First-principles data

Calculations on B3CsO7Si [No. 33] with r²SCAN yield a dominant Raman mode frequency of 246 cm^-1, a percent area of the most intense Raman band of 11, a Raman efficiency of the strongest peak of 8.8 ×10⁻⁹ per cm per sr, a sum of the scattering efficiencies of all Raman lines of 80 ×10⁻⁹ per cm per sr and an average ion-clamped dielectric constant of 2.41.
As measured, unstrained AlSb (zincblende, F-43m) has a smallest direct gap of 2.3 eV (295 K, critical point E0, electroreflectance). With GGA-PBEsol, we obtain for aluminum antimonide (AlSb) [No. 136] (under uniaxial strain of -1% in the [110] direction) a computed minimum vertical band gap of 0.835 eV.
With r²SCAN+DMFT at 600 K with a fixed double counting, paramagnetic, we obtain for La3Mg3Ni2 [No. 12] a computed paramagnetic-phase band gap from dynamical mean-field theory of 0.0 eV, a m*/m_DFT from DMFT of 1.03, an electronic specific heat coefficient γ per formula unit from dynamical mean-field theory of 14.0 mJ/(mol K²), a maximum root-mean-square z component of the instantaneous local moment in DMFT of 0.94 μB and a largest dynamically screened local magnetic moment along a single axis in the paramagnetic phase (DMFT) of 0.05 μB.
Calculations on AsCeMnO5 [No. 15] with r²SCAN+U yield an electron effective mass of 0.56 m₀.
Calculations on a W-for-Cr substitution in Cr2MnO8Sr [No. 147] (1 out of 6) with HSE (remark: not the ground state; doubtful: it includes the strain energy of another functional's geometry) yield a substitution energy E_sub of -2.62 eV.
With r²SCAN, we obtain for Au2HgSeSiTe3 [No. 1] (remark: doubtful) an electron effective mass of 0.30 m₀.
With r²SCAN+D4, we obtain for CuLa2LiO2S2 [No. 115] ((100) biaxial strain, ε = -0.8%) a V/N of 16.7 A^3/atom.
Calculations on LaCo2Cu [R3m] with r²SCAN yield a Drude plasma frequency of 2.38 eV, a Fermi-surface rms average of vF of 2.34 ×10⁵ m/s, a resistivity–mean free path product (ρλ) of 23.4 ×10⁻¹⁶ Ω m², a lowest free-carrier plasma energy of 2.14 eV, a highest plasma frequency ωp in any direction of 2.48 eV and an electrical resistivity times electron mean free path (ρ·λ) for transport along the best axis of 21.0 ×10⁻¹⁶ Ω m².
Calculations on positive charge carriers (holes) in strontium lutetium oxide (SrLu2O4) [No. 63] with r²SCAN + SOC yield a Seebeck coefficient (1e+18 cm⁻³ doping, 300 K) of 652 μV K⁻¹, a Seebeck coefficient (1e+19 cm⁻³ doping, 300 K) of 454 μV K⁻¹, a Seebeck coefficient (1e+20 cm⁻³ doping, 300 K) of 261 μV K⁻¹ and a Seebeck coefficient (1e+21 cm⁻³ doping, 300 K) of 99 μV K⁻¹.
With HSE, we obtain for a Zr-for-Y substitution neighboring a vacant O site in C-type yttrium oxide a (2+/3+) triple donor level above the valence band of 2.87 eV, a (2+/3+) triple donor level below the conduction band of 2.79 eV, a (+/2+) double donor level above the valence band of 3.75 eV, a (+/2+) double donor level below the conduction band of 1.91 eV, a (0/+) donor level above the valence band of 4.95 eV and a (0/+) donor level below the conduction band of 0.71 eV.
With r²SCAN+rVV10, we obtain for CeNd2Rb2Se6 [No. 12] a ΔEf of -1.95 eV/atom.
With r²SCAN shifted to the HSE06 gap, we obtain for Ca2Cr2CsH11 [No. 139] an ordinary refractive index at 589 nm of 1.88 and a c-axis refractive index at 589 nm of 1.89.
When K2Ca(CO3)2 (R-3m) is measured, the refractive index is 1.453 (at 589 nm, along c). With r²SCAN shifted to the HSE06 gap, we obtain for K2Ca(CO3)2 [R-3m] a long-wavelength limit of the optical refractive index n∞ of 1.58, an electronic contribution to the dielectric constant of 2.49, a n(589 nm) of 1.59, a long-wavelength birefringence of 0.141, a birefringence Δn at 589 nm of 0.148 and a Vd of 67.
With r²SCAN+rVV10, we obtain for SSe2Ta [No. 63] an imaginary part of the interband dielectric function at 3 eV of 9.5 and an imaginary part of the interband dielectric function at 5 eV of 10.
Calculations on a F-for-O substitution in yttrium metaborate (YB3O6) [No. 72] (Wyckoff position 8j (0.07, 0.16, 0)) with r²SCAN with HSE06 band edges yield a zero-phonon line for hole capture in charge state -1 of 4.12 eV, a reorganization energy for hole capture by the q = -1 defect of 2.37 eV, an average phonon energy for hole capture in charge state -1 of 90 meV, a Huang–Rhys factor (lower bound) for hole capture in the -1 charge state of 26.2, a classical energy barrier for hole capture by multiphonon emission at charge -1 of 0.32 eV and a peak emission energy Eem for hole capture at charge -1 (if radiative) of 1.75 eV.
Calculations on hexagonal Pt2B(0001) deposited on orthorhombic ScGe2(021) with r²SCAN+rVV10 yield a separation work of 3.11 J m⁻², a shortest interatomic distance across the interface of 2.41 Å and a work function of Pt2B minus that of ScGe2 of 0.810 eV.
With r²SCAN, we obtain for Cs3NaNp2O9 [No. 164] a number of electrons in occupied 2p states per O atom of 4.6 and an O 2p-band center vs. VBM (occupied states) of -1.87 eV.
With GGA-PBEsol, we obtain for L12 PtPd3 [Pm-3m] a lowest optical phonon frequency at Γ (imaginary shown as negative) of 141.9 cm^-1, an EPC constant λ of 0.376 and a mean free path le of conduction electrons at 300 K of 6.847 nm.
Calculations on In5RhTb [No. 123] with r²SCAN yield a principal EFG component Vzz at the Rh site of -0.19 ×10²¹ V/m² and an EFG asymmetry parameter η at the Rh site of 0.00.
Calculations on orthorhombic NiGe(101) deposited on monoclinic As2Te3(100) with r²SCAN+rVV10 yield a shortest interatomic distance across the interface of 2.40 Å and a potential step due to the interface dipole of 0.502 eV.
Calculations on CuGa [No. 191] with r²SCAN yield a λ at the reflectance dip of 650 nm and a R_min at the reflectivity dip of 68 %.
With r²SCAN with HSE06 band edges, we obtain for a Cl-for-O substitution in InLa3O6 [No. 36] (4a site (0, 0.47, 0.73), most favorable growth conditions for the defect) a defect formation energy E^f for a mid-gap Fermi level of 0.76 eV.
With r²SCAN, we obtain for B2Ru5ScTa2 [No. 65] a real part ε1 of the complex permittivity for 633 nm light of 23 and an imaginary part of the dielectric constant at a wavelength of 633 nm of 27.
In the lab, VO2 (monoclinic, P21/c) shows a density of 4.65 g/cm³ (X-ray density). Calculations on VO2 [C2/c] with r²SCAN+U yield an energy above the convex hull of 22 meV/atom and a theoretical density of 3.85 g cm⁻³.
Calculations on Sb substituting for Se in W3Se2Te4 [P-6m2] (1 in 8) with LDA yield a computed widest DOS gap near the Fermi level EF of 0.504 eV and a computed electronic gap between occupied and empty levels of 0.000 eV.
With HSE, we obtain for AlMgS7Y3 [No. 173] a computed smallest direct gap of 3.84 eV and a computed fundamental gap including spin–orbit effects of 3.48 eV.
Calculations on CaIO2Sb [No. 63] with r²SCAN+rVV10 yield a B0 of 52 GPa.
Calculations on the orthorhombic Rb2PtS2(001)/cubic AlAs(100) interface, coincidence cell 2 with r²SCAN+rVV10 with HSE06 band edges yield a valence band offset Ev(Rb2PtS2) − Ev(AlAs) of 0.954 eV and a conduction band offset Ec(Rb2PtS2) − Ec(AlAs) of 1.38 eV.
With rVV10, we obtain for titanium tritelluride (TiTe3) [No. 11] a density of states within about 0.2 eV of the Fermi energy of 0.393 states/eV per atom.
With r²SCAN+D4+SOC, we obtain for AsB5P3Sb [No. 160] a computed minimum vertical band gap of 1.796 eV.
With r²SCAN, we obtain for tristrontium magnesium disilicate (Sr3MgSi2O8) [No. 15] (temp. 600 K) a cubic anharmonicity of the forces at classical thermal amplitudes as a percentage of the harmonic term of 20, a percent of heat-carrying phonon scattering due to four-phonon processes of 26 and a percentage contribution of tunneling to thermal conductivity of 54.
Calculations on Co3MnSe4 [P-43m] with HSE yield an electronic contribution to the dielectric constant of 7.05, a RI of 2.65, a linear birefringence of 0.000, a below-gap reflectance of 0.205 and an αel of 27.4 Å³ per formula unit.